Calculated properties

Tl2CoCl4 in Pnma | r²SCAN+U+rVV10 | net spin moment: 0.00 μ_B/atom
I<sub>10</sub>ThTl<sub>6</sub> in P-1 | HSE06 | computed smallest direct band-gap energy E<sub>g</sub>,dir: 3.13 eV
tolbachite (copper(II) chloride), nanosheet, layer count 3 | SevenNet-0+D3(BJ) (machine-learned potential) | cleaving energy: 0.21 J/m2
GeSb<sub>2</sub>Se<sub>2</sub>Te<sub>2</sub> in R3m, nanosheet, 1L nanosheet | vdW-DF-cx | cleaving energy: 0.39 J/m2
LaCuO3 in R-3c | r²SCAN+rVV10 | formation enthalpy: -2.34 eV per atom
Ge<sub>2</sub>Si in I4<sub>1</sub>/amd | PBE | volume per atom: 22.7 A^3/atom
strontium gallium tantalate (Sr<sub>2</sub>GaTaO<sub>6</sub>) in I4/m | PBEsol (remark: without LO-TO splitting) | top zone-centre optical mode: 840 1/cm
AuInPdSb in P3m1 | PET-OMAD-S (machine-learned potential) | formation enthalpy: -0.32 eV per atom
Sn3Si5 in P-4m2 | LDA | frequency of the lowest Γ-point optical mode (negative values denote imaginary frequencies): 60.48 1/cm
C<sub>2</sub>VWZr in R3m | PET-OMat-S (machine-learned potential) | frequency of the lowest Γ-point optical mode (negative values denote imaginary frequencies): 108.5 1/cm
ZrCoNiGa in F-43m | r²SCAN | volume per atom: 14.1 A^3/atom
lime (CaO) | PBEsol | hole eff. mass (directional harmonic avg.): 0.815 mₑ
Pt<sub>2</sub>RbRhS<sub>6</sub> in P-31m | r²SCAN+rVV10 | −ΔE<sub>rxn</sub> for O<sub>2</sub> uptake: 4.71 eV per molecule | first-step O<sub>2</sub> uptake by mass: 2.8 %
BaClO<sub>2</sub>Sb in Cmcm | r²SCAN | volume per atom: 21.1 A^3/atom; vs experimental value: volume = 20.63 Å³/atom (diffraction)
AgAuO<sub>8</sub>Se<sub>2</sub> in P1 | r²SCAN+rVV10 | volume per atom: 14.2 A^3/atom
B<sub>3</sub>IrNb<sub>3</sub> in Cmcm | PBE | computed energy band gap: 0.00 eV
zinc-blende beryllium selenide in F-43m, at 5 GPa | PBEsol | Hill-averaged shear modulus G<sub>H</sub>: 57.44 GPa | VRH-averaged elastic modulus E: 144.4 GPa | elastic modulus C<sub>11</sub>: 152.2 GPa | elastic modulus C<sub>12</sub>: 72.34 GPa | elastic modulus C<sub>44</sub>: 73.29 GPa
Li<sub>8</sub>OS<sub>3</sub> in Pm-3m | PBEsol | highest zone-center phonon frequency of the computed cell: 575.3 1/cm
GaN<sub>3</sub>TiZn in R3m | r²SCAN | volume per atom: 10.9 A^3/atom
NaBe2(BO3)F2 in C2 | r²SCAN | computed energy band gap: 6.78 eV
FeSTe in P2<sub>1</sub>3 | r²SCAN | theoretical density: 7.13 g/cc | decomposition energy (negative if stable): 179 meV per atom | E<sub>coh</sub>: 3.48 eV per atom
AsOsP in P2/m | evGW0 | computed energy band gap: 1.02 eV
GaK<sub>2</sub>Pb<sub>6</sub> in P-3m1 | r²SCAN | theoretical density: 7.90 g/cc | decomposition energy (negative if stable): 38 meV per atom | E<sub>coh</sub>: 2.55 eV per atom | electronic density of states at the Fermi level N(E<sub>F</sub>): 0.36 per eV per atom
half-Heusler MgNiSb, wavelength: 250, thickness: 10 | PBEsol, for the best-conducting or the mean polarisation (remark: above a zero of ε1 at 1.64 eV that is too damped to count) | lowest plasmon resonance energy (max-conductivity or avg. polarization): 15.17 eV
O<sub>4</sub>SbTa in Pna2<sub>1</sub> | r²SCAN | high-frequency dielectric constant ε<sub>∞</sub>: 5.33 | lowest optical phonon frequency at Γ: 41 1/cm | highest phonon frequency at Γ with the non-analytical term correction: 930 1/cm | mean polar phonon frequency: 63 1/cm | ionic dielectric constant ε<sub>ion</sub>: 61.8
PRuW in Pnma | r²SCAN, from the Fermi surface | average plasma frequency: 3.24 eV
BrF<sub>2</sub>Sb in P2<sub>1</sub> | r²SCAN+D4 | formation enthalpy: -1.86 eV per atom
LiGeBO4 in I-4 | r²SCAN | formation enthalpy: -2.26 eV per atom
Li<sub>2</sub>NPZn<sub>2</sub> in P-4m2 | PBEsol | volume per atom: 12.4 A^3/atom
ordered Na<sub>1.75</sub>Li<sub>0.25</sub>O in P-43m | PBEsol | formation enthalpy: -1.26 eV per atom
HgS<sub>4</sub>SiSr in I-4 | r²SCAN | theoretical density: 4.38 g/cc | decomposition energy (negative if stable): 23 meV per atom
AgCdLuSe<sub>3</sub> in Imm2 | PBEsol | volume per atom: 22.4 A^3/atom